formula  symmetry  observed  method  remark  result
K$_2$Na$_3$OsO$_6$  C2/m  -  DFT-HSE06  -  calculated smallest direct band-gap energy E$_g$,dir 1.51 eV
TaSbO$_4$  Pc  TaSbO4 (phase not stated): band gap 3.7 eV (powder); TaSbO4 (Pna21): band gap 3.7 eV (powder, diffuse reflectance)  DFT-HSE06  -  calculated smallest direct band-gap energy E$_g$,dir 3.71 eV; calculated band gap in the presence of spin-orbit coupling 3.47 eV; calculated lowest direct bandgap including spin-orbit interaction 3.66 eV
NaLiCdF$_4$  Imma  -  DFT-HSE06  -  calculated smallest direct band-gap energy E$_g$,dir 6.24 eV; calculated band gap in the presence of spin-orbit coupling 6.23 eV
Ca11AlSb9  Iba2  -  DFT-HSE06  -  calculated smallest direct band-gap energy E$_g$,dir 1.48 eV; calculated band gap in the presence of spin-orbit coupling 1.35 eV; calculated lowest direct bandgap including spin-orbit interaction 1.43 eV
Ag$_2$S  P2$_1$2$_1$2$_1$  Ag2S (P21/c): band gap 0.9 eV (300 K), band gap 1.0 eV (diffuse reflectance spectroscopy)  DFT-HSE06  -  calculated smallest direct band-gap energy E$_g$,dir 0.08 eV; calculated band gap in the presence of spin-orbit coupling 0.07 eV; calculated lowest direct bandgap including spin-orbit interaction 0.07 eV
RaFe$_2$Se$_4$  I4/m  -  r²SCAN+rVV10  -  calculated smallest direct band-gap energy E$_g$,dir 1.31 eV; calculated band gap in the presence of spin-orbit coupling 1.04 eV
tetragonal RbH$_2$PO$_4$  -  -  DFT-HSE06  -  calculated smallest direct band-gap energy E$_g$,dir 7.35 eV; calculated band gap in the presence of spin-orbit coupling 7.32 eV
Rb3NaAg2H6  P-3m1  -  DFT-HSE06  -  calculated smallest direct band-gap energy E$_g$,dir 3.07 eV; calculated band gap in the presence of spin-orbit coupling 2.84 eV
AgZn$_2$WO$_6$  P1  -  DFT-HSE06  -  calculated smallest direct band-gap energy E$_g$,dir 2.07 eV; calculated band gap in the presence of spin-orbit coupling 1.87 eV
NaGeTaO5  C2/c  -  DFT-HSE06  -  calculated smallest direct band-gap energy E$_g$,dir 5.25 eV; calculated band gap in the presence of spin-orbit coupling 5.20 eV; density 5.69 g cm⁻³; decomposition energy ΔE$_d$ (compound minus competing phases) -25 meV per atom
CsKMg$_2$P$_2$  P4mm  -  DFT-HSE06  -  calculated smallest direct band-gap energy E$_g$,dir 2.35 eV; calculated band gap in the presence of spin-orbit coupling 2.23 eV
BeZnSn2As4  I-4  -  DFT-HSE06  -  calculated smallest direct band-gap energy E$_g$,dir 1.15 eV; calculated band gap in the presence of spin-orbit coupling 1.03 eV; calculated lowest direct bandgap including spin-orbit interaction 1.03 eV
CsKSnF6  P312  -  DFT-HSE06  -  calculated smallest direct band-gap energy E$_g$,dir 7.83 eV; calculated band gap in the presence of spin-orbit coupling 7.81 eV; calculated lowest direct bandgap including spin-orbit interaction 7.81 eV
Rb2PrCl5 (rubidium praseodymium chloride)  Pnma  -  DFT-HSE06  4f levels left out  calculated smallest direct band-gap energy E$_g$,dir 6.16 eV
CuCd$_2$InS$_4$  I-42m  -  DFT-HSE06  -  calculated smallest direct band-gap energy E$_g$,dir 1.50 eV; calculated band gap in the presence of spin-orbit coupling 1.49 eV
Ba$_2$MoO$_5$  Pna2$_1$  -  DFT-r2SCAN  -  calculated smallest direct band-gap energy E$_g$,dir 3.17 eV